r2SCAN+rVV10 gives orthorhombic CaNb2O4(010) covered by bcc Li(110) (remark: this method failed a lab check: work of separation) a W_sep of 1.21 J m⁻².

GGA-PBEsol predicts that Ge5S2Se2Te [R3m] has a min. optical phonon freq. at Γ (imag. as negative) of 42.86 cm⁻¹, a mean phonon thermal conductivity κph at a temperature of 300 K of 1.262 W/m·K, a phonon thermal conductivity perpendicular to the c-axis at 300 K of 1.407 W/m·K and an orientation-averaged phonon thermal conductivity at 300 K for isotopically pure material of 1.268 W/m·K.

HSE06+D3 gives Bi7PbO8Cl8 [I4mm] a calculated band-gap energy of 1.4 eV.

r²SCAN gives V4GeC2As [P-6m2] a volume-normalised absorption cross-section of a small spherical particle in water over 400–700 nm of 15 μm²/μm³ and a volume-normalised absorption cross-section of a small spherical particle in water over 700–1350 nm of 4.7 μm²/μm³.

r²SCAN gives CoFe6Si [P4/mmm] a magnetization M of 2.1 μB per atom.

r2SCAN+rVV10 predicts that the (011) facet of CdCs2GeTe4 [Fddd] has a surface energy γ of 0.2 J m⁻².

r2SCAN+U gives FeK3O3 [C2/m] a mean atomic volume of 18 A^3/atom. In the lab, FeK3O3 (C2/m) shows a volume of 18.04 Å³/atom (diffraction).

r2SCAN+rVV10 predicts that MgNa2H4 [I4/mmm] has a bulk elastic modulus of 33 GPa.